Calculated properties

We ran DFT (PBE) on YZrBSe (P63mc, hexagonal) and found that its average volume per atom is 19.6 Å³/atom.

When BaCu2Se2 (barium copper selenide) (I4/mmm, tetragonal) (-0.5% (001) biaxial strain) is calculated with DFT (PBEsol), the average volume per atom is 20.5 Å³/atom. Experimentally, unstrained BaCu2Se2 (I4/mmm) has a volume of 21.52 Å³/atom (diffraction).